When FeSbAs in Pmn21 is calculated with PBEsol+DMFT, the γ is 5.802 mJ/(mol K²).
When Mg3RuAu2 in P4/mmm is calculated with PBEsol+DMFT, the γ is 7.284 mJ/(mol K²).
When a (001)-oriented surface of monoclinic yttrium iron carbide Y2FeC2 in C2/m (11.3 Å thick layer) is calculated with PBEsol+DMFT, the γ is 26.780 mJ/(mol K²).
When monoclinic palladium tin bismuth antimonide PdSnBiSb in Pm (fixed NiSnBiSb cell) is calculated with PBEsol+DMFT, the γ is 4.580 mJ/(mol K²).
We ran PBEsol+DMFT on monoclinic TiNb2CN2 in Cm and found that its γ is 10.014 mJ/(mol K²).
We ran PBEsol+DMFT on tetragonal vanadium monoboride (VB) in I41/amd and found that its γ is 1.970 mJ/(mol K²).
When monoclinic ordered Zr0.5Ti0.5N in C2/m is calculated with PBEsol+DMFT, the γ is 2.404 mJ/(mol K²).
When rhombohedral cobalt zinc silicide Co4ZnSi3 in R3 is calculated with PBEsol+DMFT, the γ is 27.928 mJ/(mol K²).
When V6C3N in R3 (on the lattice of Ta6C3N) is calculated with PBEsol+DMFT, the γ is 41.39 mJ/(mol K²).
When the (111) surface of Ni8N in Fm-3m (4.1 Å film) is calculated with PBEsol+DMFT, the γ is 91.71 mJ/(mol K²).
We ran PBEsol+DMFT on rhombohedral LaNiO3 (uniaxially strained by +2.4% along [1-100]) and found that its γ is 9.400 mJ/(mol K²). As measured, LaNiO3 (R-3c) has a Sommerfeld coefficient of 11.7 mJ/(mol K²) (on a single crystal).
When Sr2NbO4 in I4/mmm (-1% uniaxial strain along [110]) is calculated with PBEsol+DMFT, the γ is 13.377 mJ/(mol K²).
When FeIrSi2 in P4/mmm is calculated with PBEsol+DMFT, the γ is 5.576 mJ/(mol K²).
We ran PBEsol+DMFT on RuCo4Al2Si3 in Amm2 and found that its γ is 37.87 mJ/(mol K²).
When tetragonal intermetallic Ni8Mg in I4/mmm is calculated with PBEsol+DMFT, the γ is 116.37 mJ/(mol K²).
We ran PBEsol+DMFT on tetragonal intermetallic ZrPd2Co in P4/mmm and found that its γ is 21.648 mJ/(mol K²).
We ran PBEsol+DMFT on CoRuP2 in P21/m and found that its γ is 2.804 mJ/(mol K²).
When rhombohedral intermetallic Mo2Ni3Pt3 in R-3m (2/2 superlattice) is calculated with PBEsol+DMFT, the γ is 39.096 mJ/(mol K²).
We ran PBEsol+DMFT on monoclinic iron gold antimonide FeAuSb4 in P2/m (+3% (001) biaxial strain, out-of-plane dimension fixed) and found that its γ is 13.830 mJ/(mol K²).
We ran PBEsol+DMFT on ZrTi in P-3m1 (2 + 2 superlattice) and found that its γ is 5.060 mJ/(mol K²).
When orthorhombic intermetallic Co5Al7 in Amm2 is calculated with PBEsol+DMFT, the γ is 32.90 mJ/(mol K²).
We ran PBEsol+DMFT on tetragonal intermetallic WCo8 in I4/mmm and found that its γ is 69.147 mJ/(mol K²).
We ran PBEsol+DMFT on tetragonal ordered Ta0.8Nb0.2W in P4/mmm and found that its γ is 3.612 mJ/(mol K²).
When orthorhombic zirconium molybdenum silicide ZrMoSi in Fmmm is calculated with PBEsol+DMFT, the γ is 5.016 mJ/(mol K²).